DFT results

Calculations on a nanosheet of ordered InSe0.75S0.25 (Pm, monoclinic) (1 layer thick) with r2SCAN+D3(BJ) yield a cleavage energy of 0.25 J/m². Calculations on Cu2CoI4 (I-42m) (double counting: following, kelvin: 600) with PBEsol+DMFT at 600 K, paramagnetic yield a paramagnet's gap by DMFT of 2.7 eV, a paramagnet's largest lasting local moment along one axis by DMFT of 2.9 μB and a largest instantaneous local moment along one axis by DMFT of 2.92 μB. Calculations on In4SiP (P-3m1) with GGA-PBEsol yield a density of 6.11 g/cm³ and a states at Fermi level of 0.33 per eV per atom. With r2SCAN+D3(BJ), we obtain for LiBGeO4 (I-4, tetragonal) a volume of 10.0 Å³ per atom. In experiments on it, the volume is 9.99 Å³/atom (diffraction). With r²SCAN, we obtain for CaLa2SnO6 (P2_1/c, monoclinic) (temperature: 300) a lattice thermal conductivity in its best direction at 300 K by the Boltzmann equation in r2SCAN of 3.35 W/(m K), a mean lattice thermal conductivity with one isotope of each element at 300 K by the Boltzmann equation in r2SCAN of 3.08 W/(m K), a share of the heat-carrying phonons' scattering that is by four-phonon collisions at 300 K by the Boltzmann equation in r2SCAN of 11 % and a free path beyond which half of the heat is carried at 300 K by the Boltzmann equation in r2SCAN of 45.7 nm. Calculations on KReN2 (R-3m, rhombohedral) with r2SCAN+rVV10 yield a density of 8.85 g/cm³ and a cohesive energy of 5.00 eV/atom. Calculations on ordered GaP0.5Sb0.5 (P-4m2, tetragonal) with r²SCAN yield a theoretical band gap of 0.45 eV. With Boltzmann equation in PET-MAD, on a structure that the potential relaxed and DFT didn't, we obtain for RbAc2CuTeSe3 (Cmcm, orthorhombic) (temperature: 300) a mean lattice thermal conductivity at 300 K by the Boltzmann equation in a learned potential of 0.72 W/(m K), a lattice thermal conductivity in its best direction at 300 K by the Boltzmann equation in a learned potential of 1.00 W/(m K), a lattice thermal conductivity in its worst direction at 300 K by the Boltzmann equation in a learned potential of 0.56 W/(m K), a ratio of the best direction's lattice thermal conductivity to the worst's at 300 K by the Boltzmann equation in a learned potential of 1.78, a mean lattice thermal conductivity with one isotope of each element at 300 K by the Boltzmann equation in a learned potential of 0.73 W/(m K) and a mean width of the phonons, as a share of their frequency, at 300 K by the Boltzmann equation in a learned potential of 5.3 %. Calculations on ordered La2Br0.5Cl2.5 (Cm, monoclinic) with HSEsol yield a theoretical least direct gap of 0.85 eV, a density of 4.34 g/cm³ and an energy above competing phases of 15 meV/atom. With r²SCAN, we obtain for Cd(HCO2)2 (Imm2, orthorhombic) an energy of formation of -0.97 eV per atom. With GGA-PBEsol, we obtain for rock-salt TaC (Fm-3m) (+1.6% biaxial strain in the (001) plane, other dimensions held) a lowest optical phonon at the zone centre (negative if imaginary) of 508.4 cm⁻¹, a resistivity from phonons at 300 K (in the basal plane) of 20.05 μΩ cm, a resistivity from phonons at 300 K (along c) of 15.99 μΩ cm, an electron-phonon coupling constant λ of 0.878 and an electrons' mean free path at 300 K of 3.938 nm. In experiments on unstrained TaC (fcc, Fm-3m), the resistivity is 30 μΩ cm (293 K) and the resistivity is 30 μΩ cm (pyrolytic deposit). In experiments on unstrained TaC (rock salt, Fm-3m), the electron–phonon coupling constant is 0.65 (powder, by McMillan's formula, specific heat and Tc with McMillan formula). Calculations on Zr3ScRu4 (Im-3m, cubic) with GGA-PBEsol yield a density of 9.027 g/cm³, a mean distance to the nearest neighbour of 2.785 Å, a lattice constant a of 6.431 Å, a mean distance from Zr to its 8 nearest neighbours of 2.785 Å and a mean distance from Sc to its 8 nearest neighbours of 2.785 Å. Calculations on Li2Pb2O5 (P2_1/m, monoclinic) with r²SCAN yield an energy of formation of -1.33 eV per atom. Calculations on KSnAs (P6_3/mmc, hexagonal) (in the unit cell of KZnAs) with revPBE (remark: doubtful) yield a density of states within about 0.2 eV of the Fermi level of 0.546 states/eV per atom. With r2SCAN+rVV10, we obtain for ZrO(ClO2)2 (P4bm, tetragonal) a volume of 17.5 Å³ per atom. With r2SCAN+rVV10, we obtain for Ra4CuO5 (Immm, orthorhombic) a theoretical band gap of 0.95 eV.